First-principles data

crystal & space group & method & result & observed \\
\hline
orthorhombic tetraindium tritelluride & No. 58 & HSE06+D3 & theoretical minimum direct band gap 0.50 eV & band gap = 0.48 eV \\
triclinic C₁₀H₂₂MnN₄O₁₆P₄ & No. 2 & hybrid DFT (HSE06) & theoretical minimum direct band gap 4.78 eV & - \\
hexagonal PbRbIO₆ & No. 182 & hybrid DFT (HSE06) & theoretical minimum direct band gap 3.18 eV; theoretical band gap with SOC 3.06 eV; theoretical min. direct gap (incl. SOC) 3.19 eV & - \\
orthorhombic BaO₃ & No. 41 & hybrid DFT (HSE06) & theoretical minimum direct band gap 4.49 eV; theoretical band gap with SOC 4.50 eV & - \\
orthorhombic AgThAsO & No. 67 & hybrid DFT (HSE06) & theoretical minimum direct band gap 0.97 eV; theoretical band gap with SOC 0.65 eV & - \\
orthorhombic CuPtC₄N₄ & No. 63 & hybrid DFT (HSE06) & theoretical minimum direct band gap 3.38 eV; theoretical band gap with SOC 3.20 eV & - \\
trigonal V₂BaSiO₈ & No. 147 & hybrid DFT (HSE06) & theoretical minimum direct band gap 4.96 eV; theoretical band gap with SOC 4.85 eV & - \\
tetragonal PuRb₂Br₆ & No. 128 & r²SCAN+rVV10 & theoretical minimum direct band gap 0.93 eV; theoretical band gap with SOC 0.89 eV & - \\